Computed values

At the r2SCAN level, GaTi3N2 (space group No. 194) shows an enthalpy of formation of -1.53 eV atom⁻¹. At the r2SCAN level, LaAg5 (space group No. 191) shows an enthalpy of formation of -0.11 eV atom⁻¹. At the r2SCAN level, Sc2NbWC3H (space group No. 160) shows an enthalpy of formation of -0.55 eV atom⁻¹. At the LDA level, K2Cd2STeSe (space group Cm) (remark: doubtful: it includes the strain energy of another functional's geometry) shows an enthalpy of formation of -0.83 eV atom⁻¹. According to r2SCAN, NaNi34Zn23GaGe5 (space group No. 65) has an enthalpy of formation of -0.22 eV atom⁻¹. According to r2SCAN+D3(BJ), ZrV2Se6 (space group No. 162) has an enthalpy of formation of -1.03 eV atom⁻¹. According to PBEsol, In2GaAl2N5 (space group No. 160) has an enthalpy of formation of -0.60 eV atom⁻¹. At the r2SCAN level, YCo2Al9 (space group No. 191) shows an enthalpy of formation of -0.34 eV atom⁻¹. According to r2SCAN+U, Cs2MnF4 (space group I4/mmm) has an enthalpy of formation of -3.00 eV atom⁻¹. According to r2SCAN, LaGeSe3 (space group P21/c) has an enthalpy of formation of -1.33 eV atom⁻¹. According to RPA@r2SCAN, NbPt2 (space group Immm) has an enthalpy of formation of -0.76 eV atom⁻¹. At the r2SCAN+U level, Li6MnFe3(PO4)6 (space group P1) shows an enthalpy of formation of -2.39 eV atom⁻¹. At the r2SCAN level, Ta2TiSiC4 (space group No. 156) (P3m1 ordering, 30% unlike pairs) shows an enthalpy of formation of -0.18 eV atom⁻¹. According to r2SCAN, HfRhIn5 (space group No. 123) has an enthalpy of formation of -0.29 eV atom⁻¹. At the r2SCAN level, Rh5Zn4Sn (space group No. 123) shows an enthalpy of formation of -0.45 eV atom⁻¹. When ScRh3 (Pm-3m) is measured, the formation enthalpy is -207 kJ/mol (by direct synthesis calorimetry). According to PET-OMat-S (machine-learned potential), L12 ScRh3 has an enthalpy of formation of -0.60 eV atom⁻¹. According to r2SCAN, PbGe4S2Se3 (space group No. 160) has an enthalpy of formation of -0.26 eV atom⁻¹. At the mBEEF level, Y2HfTiN2O4 (space group No. 5) shows an enthalpy of formation of -3.02 eV atom⁻¹. At the r2SCAN+U level, SrMg14CoO16 (space group Pmmm) shows an enthalpy of formation of -2.84 eV atom⁻¹. At the LDA level, Ag4CuIn (space group No. 216) shows an enthalpy of formation of 0.25 eV atom⁻¹. At the r2SCAN level, CuCoF8 (space group No. 15) shows an enthalpy of formation of -1.50 eV atom⁻¹. At the r2SCAN level, Nb5Ga2Al15 (space group No. 65) shows an enthalpy of formation of -0.38 eV atom⁻¹. According to rev-vdW-DF2, V4S5Se2Te (space group No. 156) has an enthalpy of formation of -0.85 eV atom⁻¹. At the SG4 level, HfGaSi (space group No. 74) shows an enthalpy of formation of -0.34 eV atom⁻¹. According to r2SCAN, SrScIn (space group No. 194) has an enthalpy of formation of -0.30 eV atom⁻¹. According to r2SCAN, SrCu2SiAs (space group I4mm) has an enthalpy of formation of -0.53 eV atom⁻¹. At the PBEsol level, BeCuGaSe3 (space group No. 9) (remark: doubtful: it relaxed to a cell whose proportions differ from the given one's by over 8%) shows an enthalpy of formation of -0.55 eV atom⁻¹. At the r2SCAN level, Ta4Nb2Fe7H3 (space group No. 155) shows an enthalpy of formation of -0.06 eV atom⁻¹. According to r2SCAN, TiMo3N4 (space group No. 186) has an enthalpy of formation of -0.82 eV atom⁻¹. According to PET-OMat-S (machine-learned potential), Au2HgSiTe4 (space group No. 121) has an enthalpy of formation of -0.08 eV atom⁻¹. At the r2SCAN+rVV10 level, Ba4PbBr10 (space group No. 71) shows an enthalpy of formation of -2.22 eV atom⁻¹. At the PET-OMAD-S (machine-learned potential) level, Ba2CaSi6 (space group No. 148) shows an enthalpy of formation of -0.40 eV atom⁻¹.